DFT results

DFT (r2SCAN) run on Zr6O11 (zirconium oxide) [Pmm2, orthorhombic] finished: average atomic basin volume of zirconium from Bader analysis = 11.4 Å3, average atomic basin volume of oxygen from Bader analysis = 12.1 Å3
DFT (r2SCAN) run on LaAsP [P21/c, monoclinic] finished: effective mass of holes at an angle of 23° to [101] = 0.39 mₑ, hole mass along the b-axis = 0.42 mₑ, effective mass of holes at an angle of 25° to [10−1] = 4.9 mₑ
r2SCAN with HSE06 band edges run on film of Zn on CdS(0001) (remark: this method failed a lab check: a barrier's change between two contacts on one III–V crystal; this method failed a lab check: a barrier's change between two nitrides or other such compounds on Si or Ge) finished: n-type Schottky barrier height = 0.156 eV, p-type Schottky barrier height = 2.01 eV
PET-OMat-S (machine-learned potential) run on Yb-Pt compound YbPt [Pm-3m, cubic] finished: volume per atom = 20.2 Å³/atom; vs measured: YbPt (Pnma): volume 20.63 Å³/atom (diffraction)